DFT results

At the r2SCAN+rVV10 level, KGaAl2SnP4 (space group P3m1) shows a calculated density of 3.22 g/cm3, an energy relative to the most stable decomposition products of 31 meV atom⁻¹ and an atomization energy per atom of 3.80 eV per atom.
At the r2SCAN+rVV10 shifted to the HSE06 gap level, Rb₂InPuCl₆ (space group No. 14) shows a n_∞ of 1.71, a clamped-ion dielectric permittivity ε(∞) of 2.93, a refractive index at 589 nm of 1.74, a long-wavelength birefringence of 0.008, a birefringence at a wavelength of 589 nm of 0.009 and a ν_d of 31.
According to DFT-r2SCAN, a complex of a vacant selenium site and hydrogen in an interstitial position (Va_Se–Hᵢ) in ZnSe has a pairing energy for Va_Se⁰ + Hᵢ⁺ -> (Va_Se–Hᵢ)⁺ (isolated defects minus complex) of 2.19 eV and a pairing energy for Va_Se⁰ + Hᵢ⁻ -> (Va_Se–Hᵢ)⁻ (isolated defects minus complex) of 1.61 eV.
According to r2SCAN+U, Cu₆CrO₈ (space group No. 200) has a hull distance of 156 meV atom⁻¹ and a calculated density of 5.90 g/cm3.
According to DFT-HSE06, a complex of a vacant aluminum site and hydrogen in an interstitial position (Va_Al–Hᵢ) in AlAs (remark: v_Al–H_i can rearrange into a lower defect) has a trap level E_t − E_v (0/+) of 0.16 eV, a trap depth E_c − E_t (0/+) of 1.93 eV, a trap level E_t − E_v (−/0) of 0.67 eV, a trap depth E_c − E_t (−/0) of 1.42 eV, a trap level E_t − E_v (2−/−) of 1.03 eV and a trap depth E_c − E_t (2−/−) of 1.06 eV.
At the DFT-r2SCAN level, CaLaIn₄ (space group No. 44) shows a lowest zone-center optical phonon frequency (negative if imaginary) of 34.11 cm-1.
According to PBEsol + SOC, YPtIn (space group No. 189) has an intraband plasma frequency Ω_p of 3.4 eV, a square root of the mean-square Fermi velocity of 0.34 ×10⁶ m/s, a logarithmic moment ω_ln of the Eliashberg function of 12 meV, a ħω̄_2 of 14 meV, an EPC constant λ × second moment of the phonon energy ⟨ω²⟩ of 100 meV² and a phonon energy at 50% of the integrated e-ph coupling strength λ of 13 meV.
According to mBEEF, Pd₃Ag₂Sb (space group No. 65) has a computed band gap of 0.00 eV.
At the DFT-r2SCAN level, Ag₂InTeSe₄ (space group No. 119) shows a reflectance at a wavelength of 450 nm of 47 %, a reflectance at a wavelength of 550 nm of 50 %, a reflectance at a wavelength of 633 nm of 52 % and a reflectance at a wavelength of 650 nm of 53 %.
At the DFT-r2SCAN level, half-Heusler ScPtSb (space group No. 216) shows a calculated density of 9.38 g/cm3, an energy relative to the most stable decomposition products of -265 meV atom⁻¹ and an atomization energy per atom of 5.39 eV per atom.
According to r2SCAN+rVV10, Cd5TeS4 (space group I-4m2) (at 300 K) has a frequency below which phonons contribute 50% of κ_L in 100 nm grains of 47 cm-1 and a frequency below which phonons contribute 90% of κ_L in 100 nm grains of 106 cm-1.
At the DFT-r2SCAN level, CaZnO₂ (space group No. 33) (300 K) shows a phonon frequency below which 50% of the heat is carried of 77 cm-1 and a phonon frequency below which 90% of the heat is carried of 187 cm-1.
According to rev-vdW-DF2, Cu₄HfZrSe₆ (space group No. 6) (-1.6% strain applied along the [010] axis) has a strain-induced change in total energy of 1.896 meV atom⁻¹ and a stress along the uniaxial loading direction (positive for tension) of -1.729 GPa.
According to r2SCAN+rVV10, CH₂N₄O (space group No. 92) has a B/G of 2.20, a speed of longitudinal sound waves of 3.62 km s⁻¹, a transverse elastic wave velocity v_t of 1.93 km s⁻¹, an average speed of sound of 2.15 km s⁻¹, a θ_D of 299 K and a κ_ph,min of 0.90 W/(m·K).
According to DFT-r2SCAN, monoclinic Ga₂S₃ has a hydrostatic pressure coefficient of the energy gap of 58.2 meV/GPa, a computed band gap volume deformation potential of -2.11 eV, a computed direct band gap deformation potential ∂E_g,dir/∂ln V of -2.11 eV and a bulk modulus of elasticity of 36.3 GPa. In experiments on it, the bulk modulus is 47 GPa (powder, high-pressure X-ray diffraction).
According to WC, the (001) surface of SbVO4 (space group P21/c) (10.3 Å film) (remark: not the ground state; doubtful: it includes the strain energy of another functional's geometry) has a surface energy of 0.08 J/m².
According to revPBE, alpha′-NaV₂O₅ has an E_f of -2.25 eV per atom.
According to DFT-r2SCAN, GdNiC₂ (space group No. 38) has an elastic stiffness C11 of 214 GPa, an elastic stiffness C12 of 72.8 GPa, an elastic stiffness C13 of 82.6 GPa, an elastic stiffness C22 of 378 GPa, an elastic stiffness C23 of 149 GPa and an elastic stiffness C33 of 320 GPa.
At the r2SCAN+rVV10 level, Sn(NH₃)₂F₄ (space group No. 14) shows a computed smallest direct gap including spin–orbit coupling (SOC) of 5.92 eV.
According to DFT-HSE06, NaOsO₃ (space group No. 62) has an elastic constant C33 of 286 GPa, an elastic constant C44 of 79.1 GPa and an elastic constant C66 of 82.9 GPa.
According to DFT-r2SCAN, silicon diffusing interstitially in GaP (neutral charge state) has a 3D migration energy barrier E_m of 0.90 eV.
At the DFT-PBEsol level, a (110) film of TiAuZn₂ (≈9-Å-thick layer) shows an a of 4.401 Å, a unit-cell parameter b of 6.224 Å, a mean distance to the closest neighbouring atom of 2.631 Å and a height difference Δz between the highest and lowest atoms of 7.517 Å.
At the r2SCAN+rVV10 level, a rhombohedral RbHoS₂(101̄4)/orthorhombic CaB₂O₄(001) junction shows an ideal work of separation (W_sep) of 0.54 J/m², a shortest film–substrate distance of 2.35 Å and an interfacial dipole shift of -0.11 eV.
According to DFT-r2SCAN, MoRu₃ (space group No. 25) has an averaged Mo self-IFC of 196 N/m and an averaged Ru self-IFC of 203 N/m.